DFT results

CuYTe2 [P3m1] was studied in r2SCAN+rVV10, where its rms displacement at 298 K (Y, c) equals 0.105 Å, its rms displacement at 298 K (Y, perpendicular to c) equals 0.096 Å, its rms displacement at 298 K (Cu, c) equals 0.125 Å, its rms displacement at 298 K (Cu, perpendicular to c) equals 0.121 Å, its rms displacement at 298 K (Te, c) equals 0.093 Å and its rms displacement at 298 K (Te, perpendicular to c) equals 0.098 Å.

Within HSE06 hybrid DFT, PdSr2O3 [Immm] is found to have a computed band gap of 2.0 eV.

Within r2SCAN shifted to the HSE06 gap, CaAsS3 [P2_1/c] is found to have a refractive index at 589 nm (along b) of 2.50, a refractive index at 589 nm (at 8° from a) of 2.52 and a refractive index at 589 nm (nearly perpendicular to the ab plane) of 2.57.

Within SevenNet-0 (machine-learned potential), Pt5Re3 [Cmmm] is found to have a formation energy of -0.1 eV per atom.

Within r2SCAN with HSE06 band edges, the epitaxial BaO/Si(001) interface, with 4 added O atoms (remark: this method failed its lab check) is found to have a hole barrier of 0.82 eV and a photoemission threshold of 2.32 eV.

Within r2SCAN meta-GGA, NpLa3P2N8 [P-3m1] is found to have an electrons per atom (filled shells, Np 5f) of 3.8, a band centre from the valence band top (filled shells, Np 5f) of -2.08 eV, an electrons per atom (filled shells, P 3p) of 1.1, a band centre from the valence band top (filled shells, P 3p) of -5.75 eV, an electrons per atom (filled shells, N 2p) of 4.0 and a band centre from the valence band top (filled shells, N 2p) of -3.49 eV.

Within HSE06 hybrid DFT, vanadium replacing Ge in Hg2GeO4 [Fddd] is found to have a transition level above valence band (+1/0) of 2.24 eV and a transition level below conduction band (+1/0) of 0.04 eV.

Within r2SCAN meta-GGA, SnInPd4 [C2/m] is found to have a plasma frequency of 7.06 eV, a rms Fermi velocity of 9.21 ×10⁵ m/s, a resistivity times mean free path of 9.26 ×10⁻¹⁶ Ω m², a lowest plasma frequency of 6.79 eV, a highest plasma frequency of 7.27 eV and a resistivity times mean free path along best axis of 8.77 ×10⁻¹⁶ Ω m².

MoY6O12 [R-3] was studied in DFT (PBEsol), where its static dielectric constant equals 27.

Sn2Zn2As3Sb [C2] (under biaxial strain of -2.4% in the (001) plane) was studied in r2SCAN meta-GGA, where its lowest optical phonon at the zone centre (negative if imaginary) equals 56.56 cm⁻¹.

Within r2SCAN meta-GGA, K2B2Se3O10 [Pnma] is found to have a mean Bader charge (K) of 0.89 e, a mean Bader charge (B) of 2.44 e, a mean Bader charge (Se) of 2.06 e and a mean Bader charge (O) of -1.28 e.

scandium monosulfide [P-6m2] was studied in r2SCAN meta-GGA (remark: doubtful), where its resistivity from phonons at 300 K (in the basal plane) equals 75.01 μΩ cm, its resistivity from phonons at 300 K (along c) equals 105.5 μΩ cm, its electron-phonon coupling constant λ equals 1.017 and its electrons' mean free path at 300 K equals 1.448 nm. Experimentally, ScS (Fm-3m) has a resistivity of 20 μΩ cm (300 K). Experimentally, ScS (rocksalt, Fm-3m) has an electron–phonon coupling constant of 0.61 (ceramic, by McMillan's formula, specific heat with McMillan formula).

Within r2SCAN meta-GGA, HfY4P5 [I4/mmm] is found to have a reflectance (450 nm) of 35 %, a reflectance (550 nm) of 37 %, a reflectance (633 nm) of 37 % and a reflectance (650 nm) of 36 %.

P-3m1 SrMg2Bi2(10-11) on P42/mnm TiO2(100) was studied in r2SCAN+rVV10, where its work of separation equals 0.773 J/m², its shortest distance across equals 1.98 Å and its interface dipole equals -1.47 eV.

TaFr2I6 [I4/mmm] was studied in r2SCAN+rVV10, where its formation energy equals -1.1 eV per atom.

V2PaErO8 [I-4] was studied in r2SCAN meta-GGA, where its net moment without 4f moments equals 2 μB per formula unit and its magnetisation without 4f moments equals 0.17 T.